Calculated properties

We ran MEAM (force field) on B2 CoAl (space group Pm-3m) (+1.5% shear strain between [001] and [110]) (remark: without LO-TO splitting) and found that its maximum zone-center phonon frequency (no LO-TO splitting) is 315 cm⁻¹.
When Be2PN3 (space group Cmc2_1) is calculated with r2SCAN (remark: without LO-TO splitting), the maximum zone-center phonon frequency (no LO-TO splitting) is 1026 cm⁻¹.
When titanium(II) fluoride (TiF2) (space group R3m) is calculated with rVV10 (remark: without LO-TO splitting), the maximum zone-center phonon frequency (no LO-TO splitting) is 548 cm⁻¹.
When MoGaB4 (space group P6/mmm) is calculated with MACE-MPA-0 (machine-learned potential) (remark: without LO-TO splitting), the maximum zone-center phonon frequency (no LO-TO splitting) is 788 cm⁻¹.
We ran PBEsol on chalcopyrite ZnSiP2 (space group I-42d) (remark: without LO-TO splitting) and found that its maximum zone-center phonon frequency (no LO-TO splitting) is 485 cm⁻¹. Measurements on it find a highest zone-centre phonon of 494 cm⁻¹ (optical phonon spectroscopy).
When lanthanum sulphate (La2(SO4)3) (space group R-3c) is calculated with r2SCAN (remark: without LO-TO splitting), the maximum zone-center phonon frequency (no LO-TO splitting) is 1233 cm⁻¹.
When NaMg2AlSe4 (space group Pmn21) is calculated with r2SCAN (remark: without LO-TO splitting), the maximum zone-center phonon frequency (no LO-TO splitting) is 378 cm⁻¹.
When HfNiAg (space group I4mm) is calculated with PBEsol (remark: without LO-TO splitting), the maximum zone-center phonon frequency (no LO-TO splitting) is 192 cm⁻¹.
We ran MACE-MPA-0 (machine-learned potential) on AlB2-type yttrium diboride (remark: without LO-TO splitting) and found that its maximum zone-center phonon frequency (no LO-TO splitting) is 597 cm⁻¹.
We ran PBEsol on ZnNi2Ga (space group P4/mmm) (remark: without LO-TO splitting) and found that its maximum zone-center phonon frequency (no LO-TO splitting) is 235 cm⁻¹.
When KAsF4 (space group C2) ((001) biaxial strain, ε = +0.75%) is calculated with r2SCAN+D3(BJ)-ATM (remark: without LO-TO splitting), the maximum zone-center phonon frequency (no LO-TO splitting) is 618 cm⁻¹.
When NaDyPd6O8 (space group Pm-3) is calculated with r2SCAN (remark: without LO-TO splitting), the maximum zone-center phonon frequency (no LO-TO splitting) is 589 cm⁻¹.
When hafnium digermanide (HfGe2) (space group Cmcm) is calculated with MACE-MPA-0 (machine-learned potential) (remark: without LO-TO splitting), the maximum zone-center phonon frequency (no LO-TO splitting) is 216 cm⁻¹.
We ran PET-OMat-S (machine-learned potential) on BaPtTe (space group P-6m2) (remark: without LO-TO splitting) and found that its maximum zone-center phonon frequency (no LO-TO splitting) is 123 cm⁻¹.
We ran MACE-MPA-0 (machine-learned potential) on strontium monoaluminate (SrAl2O4) (space group Pnma) (remark: without LO-TO splitting) and found that its maximum zone-center phonon frequency (no LO-TO splitting) is 737 cm⁻¹.
When SrCo2O4 (space group P2_1/m) is calculated with r2SCAN+U (remark: without LO-TO splitting), the maximum zone-center phonon frequency (no LO-TO splitting) is 643 cm⁻¹.
When Li2CoSnS4 (space group I-42m) is calculated with PET-OMat-S (machine-learned potential) (remark: without LO-TO splitting), the maximum zone-center phonon frequency (no LO-TO splitting) is 368 cm⁻¹.
When NbIr2 (space group P6/mmm) is calculated with PBEsol (remark: without LO-TO splitting), the maximum zone-center phonon frequency (no LO-TO splitting) is 197 cm⁻¹.
We ran r2SCAN+U on Co2V2O5(SeO3)2 (space group P2_1/m) (remark: without LO-TO splitting) and found that its maximum zone-center phonon frequency (no LO-TO splitting) is 973 cm⁻¹.
When RbKZnTe (space group F-43m) is calculated with PET-MAD-S 1.6 (machine-learned potential) (remark: without LO-TO splitting), the maximum zone-center phonon frequency (no LO-TO splitting) is 102 cm⁻¹.
When La3AgO6 (space group P2/m) is calculated with PBEsol (remark: without LO-TO splitting), the maximum zone-center phonon frequency (no LO-TO splitting) is 603 cm⁻¹.
When CdZn3S4 (space group R3m) (at 6 GPa) is calculated with r2SCAN (remark: without LO-TO splitting), the maximum zone-center phonon frequency (no LO-TO splitting) is 379 cm⁻¹.
We ran r2SCAN on Nb4Pt (space group C2/m) (remark: without LO-TO splitting) and found that its maximum zone-center phonon frequency (no LO-TO splitting) is 232 cm⁻¹.
When ε-InSe (space group P-6m2) (+1.5% uniaxial strain along [11-20], other dimensions held) is calculated with MACE-MPA-0+D3(BJ) (machine-learned potential) (remark: without LO-TO splitting), the maximum zone-center phonon frequency (no LO-TO splitting) is 219 cm⁻¹. In experiments on unstrained InSe (P-6m2), the highest zone-centre phonon is 226 cm⁻¹ (Raman scattering).